Simulation summary

AgCuHgSnS4 (I-4), 119Sn Mössbauer spectrum by r2SCAN → isomer shift against CaSnO3 or SnO2 (Sn) 1.58 mm/s, quadrupole splitting (Sn) 0.02 mm/s, field gradient Vzz (Sn) -0.27 ×10²¹ V/m², field gradient's asymmetry (Sn) 0.00
strontium dialuminate (SrAl4O7) (Pmn21, No. 31) by r2SCAN → mean phonon frequency (Sr) 93 cm-1, mean phonon frequency (Al) 486 cm-1, mean phonon frequency (O) 489 cm-1
Hf1 Si4 Ti1 Zr4 (P4/m, No. 83) by r2SCAN → field gradient Vzz (Hf) 5.45 ×10²¹ V/m², field gradient's asymmetry (Hf) 0.00, quadrupole coupling size (Hf) 444 MHz, highest NQR line (Hf) 95.2 MHz, field gradient Vzz (Zr) -1.61 ×10²¹ V/m², field gradient's asymmetry (Zr) 0.17
La1 Ni1 P1 Rh1 Sn1 (P4/nmm, No. 129) by r2SCAN → quadrupole coupling size (Ni) 7.70 MHz, highest NQR line (Ni) 3.85 MHz, field gradient Vzz (Rh) -4.33 ×10²¹ V/m², field gradient's asymmetry (Rh) 0.00, field gradient Vzz (Sn) -16.2 ×10²¹ V/m², field gradient's asymmetry (Sn) 0.00
TiNb4N10 (P4/mmm) by r2SCAN → bulk modulus 163 GPa
LaRh (Cmcm), (010) surface, ending in La over Rh by r2SCAN → outer atoms move out from slab middle (La) 0.00 Å
Co1 Pd4 Pt5 (P4/mmm, No. 123) by r2SCAN → reflectance (450 nm) 68 %, reflectance (550 nm) 72 %, reflectance (633 nm) 76 %, reflectance (650 nm) 76 %
pyrite-type GeN2, +1% biaxial strain in the (001) plane, other dimensions held by G0W0+BSE → binding energy of the lowest direct exciton 0.273 eV, refractive index at 589 nm with excitons 2.666
Zn2Sn2AsP3 (C2) by GW (G₀W₀@r2SCAN) → computed least direct gap 1.40 eV, quasiparticle weight at valence top 0.76, quasiparticle weight at conduction bottom 0.78, computed band gap with spin-orbit coupling 1.37 eV, computed least direct gap with spin-orbit coupling 1.37 eV
lead bromochloride (PbBrCl) (R-3m, No. 166) by r2SCAN+rVV10 → field gradient Vzz (Br) -1.56 ×10²¹ V/m², field gradient's asymmetry (Br) 0.00, quadrupole coupling size (Br) 11.7 MHz, highest NQR line (Br) 5.83 MHz, field gradient Vzz (Cl) -2.77 ×10²¹ V/m², field gradient's asymmetry (Cl) 0.00
monolayer InSe on Nb2CS2 by r2SCAN+rVV10 with HSE06 band edges (remark: this method failed a lab check: a barrier's change between two contacts, against spectra) → electron barrier 1.57 eV, hole barrier 0.842 eV
KCdScTe3 (Cmcm) by HSE06 → computed band gap 1.76 eV
barium hexafluorohafnate (BaHfF6) (Cmme, No. 67), hydrogen interstitial (H_i) by HSE06 → transition level above valence band (+1/-1) 6.39 eV, transition level below conduction band (+1/-1) 3.14 eV
Mg2FeSbO6 (R3) by r2SCAN+U → rms displacement at 298 K (Mg, c) 0.073 Å, rms displacement at 298 K (Mg, perpendicular to c) 0.068 Å, rms displacement at 298 K (Fe, c) 0.063 Å, rms displacement at 298 K (Fe, perpendicular to c) 0.061 Å, rms displacement at 298 K (Sb, c) 0.052 Å, rms displacement at 298 K (Sb, perpendicular to c) 0.050 Å
Cu2 Np1 Ra2 Se5 (C2/m, No. 12) by r2SCAN+rVV10 → energy above hull 0.0 meV/atom, cohesive energy 4.54 eV/atom, density 7.49 g/cm³, formation energy with spin-orbit coupling -1.526 eV/atom
NbPdPt (Imm2) by r2SCAN → absorption of a small sphere in water (400 to 700 nm) 10 μm²/μm³, absorption of a small sphere in water (700 to 1350 nm) 4.3 μm²/μm³
Ba3 O18 P4 V2 (P-1, No. 2), fluorine incorporated on the oxygen sublattice (F_O), site 2i at 0.27 0.69 0.98, in equilibrium with the phases into which the crystal would decompose by r2SCAN with HSE06 band edges (remark: further charges may be stable) → formation energy with Fermi level in mid gap -0.05 eV
LaCo2Ni3 (Pmma) by r2SCAN → bulk modulus 122 GPa
O8 P2 Tl3 Y1 (P-3m1, No. 164) by r2SCAN shifted to the HSE06 gap → refractive index at long wavelengths 1.95, electronic permittivity 3.79, refractive index at 589 nm 1.99, birefringence at long wavelengths 0.043, birefringence at 589 nm 0.052, Abbe number 27
copper(I) tetrabromoaluminate (CuAlBr4) (P-42c, No. 112), oxygen incorporated on the bromine sublattice (O_Br), in equilibrium with the phases into which the crystal would decompose by r2SCAN+rVV10 with HSE06 band edges → formation energy with Fermi level in mid gap 2.38 eV
LiMgAgSi (F-43m) by r2SCAN+rVV10 → formation energy -0.12 eV per atom
calcium indium sulfide (CaIn2S4) (Cccm, No. 66), p-type transport by r2SCAN + SOC → Seebeck coefficient at 600 K (doping 1e+18 per cm³) 682 μV/K, Seebeck coefficient at 600 K (doping 1e+19 per cm³) 484 μV/K, Seebeck coefficient at 600 K (doping 1e+20 per cm³) 290 μV/K, Seebeck coefficient at 600 K (doping 1e+21 per cm³) 117 μV/K
As1 Cu1 Pb1 S3 (Pmn21, No. 31) by optB86b-vdW → lattice constant a 7.665 Å, lattice constant b 8.061 Å, lattice constant c 8.708 Å; vs experiment: a = 7.636, b = 8.081, c = 8.747 Å (diffraction, on the paper's own axes)
B1 Hf2 Sb1 (P63/mmc, No. 194) by r2SCAN → states at the Fermi level per eV per atom of its element (Hf 5d) 0.61, states at the Fermi level per eV per atom of its element (B 2p) 0.11, states at the Fermi level per eV per atom of its element (Sb 5s) 0.010, states at the Fermi level per eV per atom of its element (Sb 5p) 0.42
Ru4 Sb1 Zr3 (R-3m, No. 166) by r2SCAN → unscreened plasma energy of free electrons 2.43 eV, lowest plasmon 13.80 eV, sunlight absorbed by an opaque piece 48 %, daylight through a 10 nm film 18 %, width of hyperbolic range 0.00 eV, mean interband ε2 from 800 to 2500 nm 16
trigonal Te (P3121) by BEEF-vdW → volume 37.4 Å³ per atom; vs experiment: volume 33.94 Å³/atom (diffraction)
Ag2 Ge1 S4 Sn1 (Pmn21, No. 31) by r2SCAN → hole mass (along a) 0.20 m_e, hole mass (along b) 1.3 m_e, hole mass (along c) 7.0 m_e
Mg6Al7 (R-3m), (10-17) surface by r2SCAN → work function 3.82 eV
TiN(110)–1L Sb2Te3 interface by r2SCAN+rVV10 (remark: the sheet didn't stay whole) → unrelaxed work of separation 1.45 J/m², spacing 2.53 Å, work function of the contact 3.07 eV, change of vacuum level on adding the sheet 1.14 eV
chromium(II) phosphate (Cr3(PO4)2) (P21/c, No. 14) by r2SCAN+U → free path beyond which half of the heat is carried at 300 K by the Boltzmann equation in r2SCAN+U 30.4 nm, share of the heat-carrying phonons' scattering that is by four-phonon collisions at 300 K by the Boltzmann equation in r2SCAN+U 11.7 %
LaCuZr2N4 (Cmcm) by r2SCAN + SOC → valence spin splitting 0.00 meV, valence spin splitting coefficient α 0.00 eV Å, conduction spin splitting 0.00 meV, conduction spin splitting coefficient α 0.00 eV Å
Ge1 La2 Rh2 (C2/c, No. 15) by r2SCAN → bulk modulus 94 GPa